Simulation summary

P63mc BeO(0001)A on P63/mmc MoS2(0001)
functional: r2SCAN+rVV10
shortest interatomic distance across the interface: 2.97 angstrom
interface dipole: 0.0731 eV

Y3Ag3TiSe8 (#166)
functional: r2SCAN+rVV10
elastic shear modulus: 18.5 GPa
Young modulus: 50.2 GPa
Poisson ratio: 0.36
mass per unit volume: 5.73 g/cm^3
bulk modulus B: 57.8 GPa
universal anisotropy index (5G_V/GR + KV/KR − 6): 2.4

La7Pb3O2 (#65)
functional: Ziman's formula (on r2SCAN's electron-phonon coupling, with PBEsol's spin-orbit correction)
temperature coefficient of resistivity (TCR) due to electron-phonon scattering at room temperature: 0.353 % per K

8H-SiC (P63mc), +3% uniaxial strain along [1-100]
functional: r²SCAN
remark: without LO-TO splitting
ω_max(Γ): 954 cm^-1
expt.: unstrained SiC (3-layer polytype, F-43m): highest zone-centre phonon 795 cm⁻¹ (Raman)

MgAl2P2 (#194)
functional: LDA
average volume per atom: 19.0 Å^3/atom

CsGdCdSe3 (#63)
functional: r²SCAN
average volume per atom: 32.5 Å^3/atom
expt.: volume 31.48 Å³/atom (153 K, diffraction)

I-copper tungsten sulfide (#121), sulfur-site nitrogen, in the growth that favours it most
functional: r2SCAN+rVV10 with HSE06 band edges
formation energy at the VBM for charge state +1: 3.09 eV
formation energy at the VBM for charge state 0: 2.88 eV
formation energy at the VBM for charge state -1: 3.87 eV

Cu2HgSiSeS3 (#8), (110) slab, terminated by a half layer of Hg, with Se beneath, from the bulk band edges
functional: r²SCAN
surface IP: 4.92 eV

SrTiRh (#129)
functional: r²SCAN
formation energy from the elements: -0.46 eV atom⁻¹

Ti3Pt5 (#72)
functional: r²SCAN
(ρλ)_max (worst transport axis): 27.8 ×10⁻¹⁶ Ω m²

HfZrAu2 (#99)
functional: MACE-MPA-0 (machine-learned potential)
shear modulus (VRH average): 56.20 GPa
E_VRH: 149.3 GPa
elastic tensor component C11: 177.2 GPa
elastic tensor component C12: 129.7 GPa
elastic tensor component C13: 120.0 GPa
elastic tensor component C33: 216.4 GPa

Ba7In(BO3)6 (#148)
functional: r²SCAN
ħω_p: 0.37 eV
rms electron group velocity at EF: 0.43 ×10⁵ m/s
figure of merit ρ0λ: 178 ×10⁻¹⁶ Ω m²
minimum unscreened plasma frequency: 0.19 eV
largest principal plasma frequency: 0.43 eV
ρ0λ along the best axis: 135 ×10⁻¹⁶ Ω m²